Simulation summary

Compound, Symmetry, System, Method, Remark, Result, experiment
CuFeIn₂O₅, P-6m2, -, r2SCAN+U, -, calculated least direct gap 1.25 eV, -
Na3SbS3, P213, -, r²SCAN, -, mean phonon frequency (Na) 136 cm-1; mean phonon frequency (Sb) 123 cm-1; mean phonon frequency (S) 188 cm-1, -
ScHf₂Co₉, R-3m, -, r²SCAN, -, energy of formation -0.19 eV per atom, -
NbCu2CoAl2, Pmma, -2% uniaxial strain along [010], HSE, -, volume 13.0 Å³ per atom, -
tungstia, P4/nmm, -, HSE06+SOC, -, "undoped conductivity over relaxation time (a, 900 K) 0.00089 ×10¹⁸ per Ω m s", -
Sr₃Pd₄Bi₂, C2/m, -, r2SCAN+rVV10, -, permittivity at 633 nm (ε1) -1.5; permittivity at 633 nm (ε2) 17, -
HoCuGe, P6₃/mmc, -, HSE, -, "undoped conductivity over relaxation time (a, 300 K) 230 ×10¹⁸ per Ω m s; undoped conductivity over relaxation time (a, 600 K) 230 ×10¹⁸ per Ω m s; undoped conductivity over relaxation time (a, 900 K) 230 ×10¹⁸ per Ω m s; undoped conductivity over relaxation time (c, 300 K) 75 ×10¹⁸ per Ω m s; undoped conductivity over relaxation time (c, 600 K) 79 ×10¹⁸ per Ω m s; undoped conductivity over relaxation time (c, 900 K) 87 ×10¹⁸ per Ω m s", -
Cs₄Mn₃Cl₁₀, I4/mmm, 300 K, r2SCAN+U+rVV10, -, median speed (heat carriers along the best direction) 1.4 km/s; median lifetime (heat carriers along the best direction) 3.5 ps, -
Li2CdSiSe3Te, Cm, -, MACE-MPA-0 (machine-learned potential), -, bulk modulus 28 GPa, -
BaSrCa₂Se₄, P2/m, 300 K, r2SCAN+rVV10, -, median free path (heat carriers) 35 nm; median speed (heat carriers) 2.1 km/s; median lifetime (heat carriers) 15 ps, -
Sr₂Zn₂Sn, C2/m, -, r²SCAN, -, mean Bader basin volume (Sr) 22.2 Å³; mean Bader basin volume (Zn) 29.9 Å³; mean Bader basin volume (Sn) 37.8 Å³, -
Nb3MoIr4, Pmmm, -, r²SCAN, -, absorption of a small sphere in water (400 to 700 nm) 8.1 μm²/μm³; absorption of a small sphere in water (700 to 1350 nm) 5.4 μm²/μm³, -
melt-quenched amorphous Al₀.₅₂Si₀.₃Y₀.₁₈O₁.₃₅N₀.₂, -, -, r2SCAN+rVV10, a learned potential made the glass, harmonic heat capacity (100 K) 0.218 J/(g K); harmonic heat capacity (150 K) 0.358 J/(g K); harmonic heat capacity (200 K) 0.478 J/(g K); harmonic heat capacity (250 K) 0.576 J/(g K); harmonic heat capacity (300 K) 0.655 J/(g K); harmonic heat capacity (400 K) 0.766 J/(g K), -
FeCrO2Cl2, Pmm2, -, r2SCAN+U+rVV10, -, energy of formation -1.67 eV per atom, -
InAl₂As₃, Cc, -, r2SCAN+rVV10, -, mean electron mass 0.26 electron masses, -
Na3Sr2EuBiSb2, Amm2, -, r2SCAN+rVV10, -, electron density of states mass 0.21 m_e; effective density of conduction states at 300 K 2.5e+18 per cm³; distance to the next conduction band of its spin 0.32 eV; distance to the conduction bottom of the other spin 0.25 eV; hole mass 10 m_e; hole density of states mass 5.6 m_e, -
Zr₆C₂N, P4₂/mnm, -, r2SCAN with the coupling to phonons, -, "Sommerfeld coefficient γ in r2SCAN, with any correction for spin-orbit coupling 23.27 mJ/(mol K²)", -
CrPSeS3, C2/m, at 600 K, r2SCAN+rVV10, -, lattice thermal conductivity (a) 7.1 W/(m K); lattice thermal conductivity (b) 4.5 W/(m K); lattice thermal conductivity (c) 0.98 W/(m K), -
BaZrAs₂O₈, C2/m, -, DD-PBE0, -, calculated band gap 7.42 eV, -
BaMgIn, P4/nmm, -, r²SCAN, "metallic, and in good metals electrons carry most of the heat", bulk over shear modulus 1.65; longitudinal sound speed 3.31 km/s; transverse sound speed 1.92 km/s; mean sound speed 2.13 km/s; Debye temperature 195 K; minimum lattice thermal conductivity 0.38 W/(m K), -
NaAsP2O8, C2/m, -, r2SCAN shifted to the HSE06 gap, -, refractive index at long wavelengths 1.66; electronic permittivity 2.77; refractive index at 589 nm 1.68; birefringence at long wavelengths 0.062; birefringence at 589 nm 0.070; Abbe number 52, -
Sc₇Pd₃₉BeAlSn₈, Imm2, pair: Be Pd, a learned potential, -, "cost of the cheapest exchange of two atoms by a learned potential, in cells that it relaxed and DFT didn't -0.13 eV; height of the lowest other order in the smallest cells, or in any if it lies clearly below the crystal, by a learned potential, in cells that it relaxed and DFT didn't 2 meV per atom", -
EuSi₂O₂N₂, P1, -, r²SCAN, -, bulk modulus 117 GPa, -
chalcopyrite BeSiAs₂, -, P(Si) center, HSE, -, transition level above valence band (+1/0) 1.37 eV; transition level below conduction band (+1/0) 0.28 eV, -
Cr3Si-type Nb₃Pt, -, -, r²SCAN, -, mean on site force constant (Nb) 148 N/m; mean on site force constant (Pt) 125 N/m, -
WMoS₄, P-3m1, -, GW (G0W0@r2SCAN), -, calculated band gap 1.45 eV, "WMoS4 (alloy, P63/mmc): band gap = 1.4 eV (photoluminescence at ambient conditions)"
Y12Cu6Ga, Im-3, -, r²SCAN, -, unscreened plasma energy of free electrons 1.54 eV; lowest plasmon 6.84 eV; plasmonic quality −ε1/ε2 at 633 nm 0.14; sunlight absorbed by an opaque piece 43 %; daylight through a 10 nm film 30 %; mean interband ε2 from 800 to 2500 nm 42, -
Nb₂VS₉, P2₁/m, -, r2SCAN+D4, the magnetic order is undecided, largest atomic moment 1.17 μB; magnetisation 0.05 T; lead of parallel spins over the best other order 0.0 meV per magnetic atom, -
Sn₃HfO₈, C222, fixed Sn₃GeO₈ cell, DD-RSH-CAM, -, calculated smallest direct gap 6.711 eV, -
Mn₃Cr₃Ti₂O₁₆, P1, -, r2SCAN+U, -, effective density of valence states at 300 K 4.1e+20 per cm³; distance to the next valence band of its spin 0.05 eV; distance to the valence top of the other spin 0.88 eV, -
AsSeF, P2₁/m, -, r2SCAN+D3(BJ), -, volume 21.5 Å³ per atom, -
MgBe2S3, Cc, "Mg on Be's site, site 4a at 0.5 0.24 0.99", r2SCAN with HSE06 band edges, -, unpaired electrons (charge +1) 1; unpaired electrons (charge 0) 0.00, -